We ran DFT (r2SCAN) on MgPd3As2 in C2/m and found that its shortest Pd–As distance is 2.40 Å, its shortest Mg–Pd distance is 2.79 Å and its shortest Mg–As distance is 2.93 Å.

We ran DFT (r2SCAN) on Pb2GdAl3O8 in Pn-3m and found that its B/G ratio is 2.12, its speed of longitudinal sound waves is 5.37 km s⁻¹, its transverse elastic wave velocity vt is 2.89 km s⁻¹, its average acoustic velocity is 3.23 km s⁻¹, its Debye temperature (ΘD) is 388 K and its minimum lattice thermal conductivity κ_min is 1.0 W/m-K.

We ran DFT (r2SCAN) on a selenium substitutional on tellurium (Se_{Te}) in kotulskite (palladium monotelluride) (1/16 substitution) and found that its density of electronic states g(E) within roughly 0.4 eV on either side of the Fermi level is 0.515 states/eV per atom.

We ran DFT (r2SCAN) on VNi3Pd2 in Cmmm and found that its average V Bader charge is 1.23 e, its average Ni Bader charge is -0.09 e and its average Pd Bader charge is -0.48 e.

When La2Ir4Sn3Sb in P-4m2 is calculated with DFT (r2SCAN), the Sb-5p N(EF) per eV per Sb atom is 0.15.

We ran DFT (r2SCAN) on BiTa7O19 in P6_322 and found that its Kurtz–Perry effective second-harmonic generation coefficient dKP is 0.00 pm/V and its max. d_SHG (all polarizations parallel) is 0.00 pm/V.

We ran r2SCAN+D3(BJ) on WTaSSe3 in C2/m and found that its formation enthalpy is -0.84 eV/atom.

When Ag2In2TeSe3 in C2 is calculated with r2SCAN+rVV10 and r2SCAN, the Fröhlich coupling constant α for electrons is 0.171, the polaronic binding energy of a conduction electron is 3.9 meV, the m*_pol (electron) is 0.062 m_0, the Fröhlich coupling constant α for holes is 0.384, the E_bind of the hole polaron is 8.7 meV and the average longitudinal optical (LO) phonon energy is 22 meV.

When (H3O)Zr2(PO4)3 in C2 is calculated with DFT (r2SCAN), the per-atom electron population of the occupied Zr(4d) states is 1.7, the zirconium 4d band centre (filled states only, valence band top at zero) is -3.90 eV, the per-atom electron population of the occupied H(1s) states is 0.4, the hydrogen 1s band centre (filled states only, valence band top at zero) is -8.69 eV, the per-atom electron population of the occupied P(3p) states is 1.0 and the phosphorus 3p band centre (filled states only, valence band top at zero) is -5.03 eV.

When VSn2Pt2Se10 in P-3m1 is calculated with TASK, the theoretical VBM–CBM gap is 0.00 eV.

When VRhIr2 in Cmcm is calculated with DFT (r2SCAN), the per-atom electron population of the occupied V(3d) states is 3.8, the centroid of the occupied V 3d PDOS (EF = 0) is -2.43 eV, the per-atom electron population of the occupied Rh(4d) states is 8.2, the centroid of the occupied Rh 4d PDOS (EF = 0) is -3.47 eV, the per-atom electron population of the occupied Ir(5d) states is 7.8 and the centroid of the occupied Ir 5d PDOS (EF = 0) is -3.75 eV.

When BaAg2SnSe4 in I222 is calculated with r2SCAN+rVV10, the vibrational free energy at 50 K is 19 meV/atom, the vibrational free energy at 100 K is 11 meV/atom, the vibrational free energy at 200 K is -20 meV/atom, the vibrational free energy at 298 K is -62 meV/atom, the vibrational free energy at 600 K is -234 meV/atom and the vibrational free energy at 1000 K is -523 meV/atom.

We ran DFT (r2SCAN) on LaInSe2 in R-3m and found that its r2SCAN band gap without spin-orbit coupling is 1.27 eV.

We ran DFT (r2SCAN) on K3ZrIr2O9 in P6_3/mmc (T = 300 K) and found that its frequency below which phonons contribute 50% of κL is 65 cm⁻¹ and its frequency below which phonons contribute 90% of κL is 171 cm⁻¹.

We ran DFT (r2SCAN) on K2NaAgF6 in Fm-3m (lattice fixed to that of K2NaCuF6) (remark: doubtful: a missing or small moment may come from starting with too little spin, or none) and found that its softest optical mode frequency at q = 0 (negative if unstable) is -84.85 cm⁻¹.

We ran r2SCAN+rVV10 on Ta2C(10-10)/Bi2Ti4O11(100) and found that its shortest interatomic distance across the interface is 1.98 Å and its interface dipole is 0.40 eV.

When BeInF5 in C2/c is calculated with DFT (r2SCAN), the size of the In NMR quadrupolar coupling CQ is 48.6 MHz and the highest pure quadrupole resonance frequency of indium is 7.82 MHz.

When BeIn4Ga2F8 in I-4m2 is calculated with hybrid DFT (HSE06), the theoretical VBM–CBM gap is 1.88 eV.

When TiRuRhMg in F-43m is calculated with revTPSS, the formation enthalpy is -0.49 eV/atom.

When La2NiSnO6 in P2_1/c is calculated with DFT (r2SCAN), the largest local moment is 1.65 μ_B, the magnetic polarization J is 0.00 T and the energy advantage of parallel spin alignment over the best alternative arrangement is -7 meV per magnetic atom.

When Ni4AgSb in C2/m is calculated with DFT (r2SCAN), the formation enthalpy is 0.11 eV/atom.

When nickel tetrachloroaluminate (NiAl2Cl8) in C2/c (T = 300 K) is calculated with r2SCAN+U+rVV10, the median phonon mean free path for heat conduction is 10 nm, the median phonon group velocity (heat-carrying modes) is 1.9 km s⁻¹ and the median τ of heat-carrying phonons is 5.1 ps.

We ran r2SCAN+SOC on Ca4PbTe5 in I4/mmm and found that its theoretical smallest valence-to-conduction band gap at the same k-point is 0.877 eV.

We ran WC on BeO in F-43m (at 2 GPa) and found that its volume is 6.8 Å^3/atom. When BeO (P63mc) at ambient pressure is measured, the volume is 6.90 Å³/atom (diffraction).